Within r2SCAN+rVV10, SrGe$_{2}$Br$_{6}$ (P2$_{1}$/c) is found to have an atomic volume of 33 Å^3/atom.

the La-Rh-Bi compound La$_{4}$Rh$_{7}$Bi$_{6}$ (Im$\bar{3}$m) was studied in r2SCAN, where its phonon cutoff energy equals 21 meV.

Within r2SCAN, rhodium monoboride (RhB) (P6$_{3}$/mmc) (remark: without LO-TO splitting) is found to have a top zone-centre optical mode of 566 cm^-1.

thallium silver mercury bromide (Tl$_{2}$AgHg$_{2}$Br$_{8}$) (C2/m) was studied in r2SCAN+rVV10, where its interband imaginary permittivity ε″ at 3 eV equals 0.99 and its interband imaginary permittivity ε″ at 5 eV equals 5.7.

NaMnGe$_{2}$Cl$_{8}$ (P$\bar{1}$) was studied in r2SCAN+U+rVV10 shifted to the HSE06 gap, where its calculated blueshift of the absorption onset from the bandgap equals 0.03 eV, its direct absorption onset at α = 10 μm⁻¹ equals 1.29 eV, its direct optical absorption coefficient α at λ = 589 nm equals 0.56 per μm and its ideal solar cell efficiency for a 0.5 μm thick absorber with direct absorption only equals 26.7 %.

cubic perovskite potassium vanadium trifluoride was studied in r2SCAN+U, where its net spin moment equals 0.0 Bohr magnetons per atom.

Within r2SCAN, magnesium manganese sulfide (Mg$_{4}$MnS$_{5}$) (C2/m) is found to have an E$_{f}$ of -1.6 eV atom⁻¹.

Within r2SCAN, Ba2LaAg6 (P6/mmm) is found to have a magnitude of e²qQ/h at the La site of 16.7 MHz, a highest ν$_{NQR}$(La) of 3.58 MHz, an electric field gradient V$_{zz}$ at Ag of 8.94 ×10²¹ V/m² and an EFG asymmetry parameter η at the Ag site of 0.49.

Within r2SCAN, MgB$_{2}$C$_{2}$ (Pnnm) (at T = 300 K) is found to have an a-axis κ$_{ph}$ within one 100 nm crystallite of 35 W m-1 K-1, a κ$_{L}$ along b in a single 100 nm grain of 7.3 W m-1 K-1 and a lattice contribution to the thermal conductivity along c within one grain of size 100 nm of 55 W m-1 K-1.

Within r2SCAN, tantalum nickel silicide (Ta$_{2}$Ni$_{3}$Si) (R$\bar{3}$m) is found to have an interband imaginary permittivity ε″ at 0.5 eV of 62, an interband imaginary permittivity ε″ at 0.75 eV of 49, an interband imaginary permittivity ε″ at 1 eV of 45, an interband imaginary permittivity ε″ at 1.25 eV of 37, an interband imaginary permittivity ε″ at 1.5 eV of 30 and an interband imaginary permittivity ε″ at 2 eV of 20.

the W-Mo-Cr compound W$_{2}$Mo$_{8}$Cr (C2/m) was studied in r2SCAN, where its calculated E$_{g}$ equals 0.0 eV.

Within HSE06, calcium arsenide (Ca$_{4}$As$_{3}$) (I$\bar{4}$3d) is found to have a calculated E$_{g}$ of 0.0 eV.

Ba$_{4}$SI$_{3}$ (P2/c) was studied in r2SCAN+rVV10, where its atomic volume equals 39 Å^3/atom.

cesium uranium oxide (Cs$_{3}$U$_{2}$O$_{7}$) (Cmcm) was studied in HSE06, where its calculated E$_{g}$ equals 3.0 eV.

HgTe (P3221) was studied in r2SCAN+rVV10, where its number of electrons in occupied 5d states per Hg atom equals 9.9, its centroid of the occupied Hg 5d PDOS (E$_{VBM}$ = 0) equals -7.08 eV, its number of electrons in occupied 5s states per Te atom equals 1.9, its centroid of the occupied Te 5s PDOS (E$_{VBM}$ = 0) equals -11.26 eV, its number of electrons in occupied 5p states per Te atom equals 4.8 and its centroid of the occupied Te 5p PDOS (E$_{VBM}$ = 0) equals -2.50 eV.

Within HSE06 + SOC, electron transport in lanthanum(III) tungstate (La$_{2}$W$_{3}$O$_{12}$) (C2/c) is found to have a Seebeck coefficient S at T = 900 K and doping concentration 1e+18 cm⁻³ of -709 uV/K, a Seebeck coefficient S at T = 900 K and doping concentration 1e+19 cm⁻³ of -511 uV/K, a Seebeck coefficient S at T = 900 K and doping concentration 1e+20 cm⁻³ of -314 uV/K and a Seebeck coefficient S at T = 900 K and doping concentration 1e+21 cm⁻³ of -124 uV/K.

NiRhTeO6 (P42nm) was studied in PBEsol+U, where its high-frequency dielectric constant equals 9.81, its lattice contribution to the permittivity ε$_{latt}$ equals 8.63, its refractive index equals 3.13, its optical birefringence equals 0.195, its reflectivity below the band gap equals 0.266 and its high-frequency polarizability α$_{∞}$ equals 17.2 Å³ per formula unit.

Within r2SCAN, Ti3MoC3 (Cmcm) is found to have an E$_{f}$ of -0.8 eV atom⁻¹.

the Co-Cu compound Co$_{7}$Cu (Fm$\bar{3}$m) was studied in PBEsol, where its DOS within ~0.2 eV of E$_{F}$ equals 1.139 states/eV per atom, its spin polarization P close to the Fermi level equals -73.90 %, its G$_{VRH}$ equals 107.3 GPa, its Young's modulus (Voigt–Reuss–Hill average) equals 279.2 GPa, its elastic tensor component C$_{11}$ equals 315.3 GPa and its elastic tensor component C$_{12}$ equals 193.1 GPa.

Within HSE06, Tm2OS2 (P21/c) (remark: 4f levels left out) is found to have a calculated E$_{g}$ of 3.7 eV.

Nb substituting for W in a sheet of WMoTe4 (1 in 6) was studied in HSE06 (remark: doubtful: it includes the strain energy of another functional's geometry), where its substitutional energy equals -1.2 eV.

Within r2SCAN, magnesium rhodium palladium germanide (Mg$_{4}$RhPdGe$_{2}$) (P$\bar{6}$m2) is found to have a number of electrons in occupied 4d states per Rh atom of 8.7, a normalized first moment of the occupied Rh 4d projected density of states about E$_{F}$ of -2.80 eV, a number of electrons in occupied 4d states per Pd atom of 9.5, a normalized first moment of the occupied Pd 4d projected density of states about E$_{F}$ of -4.12 eV, a number of electrons in occupied 4s states per Ge atom of 1.6 and a normalized first moment of the occupied Ge 4s projected density of states about E$_{F}$ of -9.17 eV.

LaFeO3 (Imma) (-0.8% biaxial strain in the (001) plane) was studied in r2SCAN, where its DOS within ~0.2 eV of E$_{F}$ equals 0.198 states/eV per atom, its spin polarization P close to the Fermi level equals -18.55 %, its maximum spin magnetic moment on a single atom equals 4.010 μB, its strain energy equals 1.463 meV per atom and its mean in-plane normal stress in the tension-positive convention equals -2.238 GPa. As measured, unstrained LaFeO3 (orthorhombic perovskite, Pnma) has an ordered moment of 4.6 μB (for Fe).

Within r2SCAN+U, LaCe(AsO$_{4}$)$_{2}$ (I$\bar{4}$m2) is found to have a local magnetic moment on Ce of 0.95 μB.

Within r2SCAN, the Ce-Co-Ga compound Ce$_{2}$Co$_{15}$Ga$_{2}$ (R$\bar{3}$m) is found to have an E$_{f}$ of -0.1 eV atom⁻¹.

Within PBEsol, spinel MgV2O4 (Fd-3m) (remark: not the ground state) is found to have a DOS within ~0.4 eV of E$_{F}$ of 0.649 states/eV per atom, a spin polarization P close to the Fermi level of 72.56 %, a G$_{VRH}$ of 49.07 GPa, a Young's modulus (Voigt–Reuss–Hill average) of 134.6 GPa, an elastic tensor component C$_{11}$ of 212.8 GPa and an elastic tensor component C$_{12}$ of 156.1 GPa.

Within LDA, magnesium cadmium mercury sulfide (MgCd$_{2}$Hg$_{2}$S$_{5}$) (Imm2) is found to have a calculated E$_{g}$ of 0.4 eV.

Within LDA, the Ti-Pt-Al compound TiPtAl (P6$_{3}$/mmc) is found to have an atomic volume of 15 Å^3/atom.

Within PBEsol, sodium aluminum sulfide (NaAlS$_{2}$) (P$\bar{3}$m1) is found to have a G$_{VRH}$ of 39.47 GPa, a Young's modulus (Voigt–Reuss–Hill average) of 98.01 GPa, an elastic tensor component C$_{11}$ of 140.6 GPa, an elastic tensor component C$_{12}$ of 43.61 GPa and an elastic tensor component C$_{13}$ of 22.29 GPa.

Within HISS, ordered In$_{0.5}$Ga$_{0.5}$As (Cm) (+1.5% equibiaxial strain in (001), other strain components zero) is found to have a calculated E$_{g}$ of 0.9 eV. In the lab, In0.5Ga0.5As (alloy) shows a band gap of 0.8 eV (polycrystal, 100 K, direct, n = 5e16 to 2.5e18 cm-3, photoconductivity).

Within r2SCAN + SOC, electrons in InNb3O9 (P21) is found to have a Seebeck coefficient S at T = 300 K and doping concentration 1e+18 cm⁻³ of -522 uV/K, a Seebeck coefficient S at T = 300 K and doping concentration 1e+19 cm⁻³ of -326 uV/K, a Seebeck coefficient S at T = 300 K and doping concentration 1e+20 cm⁻³ of -148 uV/K and a Seebeck coefficient S at T = 300 K and doping concentration 1e+21 cm⁻³ of -46 uV/K.

C$_{7}$H$_{16}$N$_{2}$O (P2$_{1}$2$_{1}$2) was studied in r2SCAN+rVV10 shifted to the HSE06 gap, where its direct absorption onset at α = 1 μm⁻¹ equals 6.41 eV, its calculated blueshift of the absorption onset from the bandgap equals 0.12 eV, its direct absorption onset at α = 10 μm⁻¹ equals 7.07 eV, its direct optical absorption coefficient α at λ = 589 nm equals 0.00 per μm and its ideal solar cell efficiency for a 0.5 μm thick absorber with direct absorption only equals 0.0 %.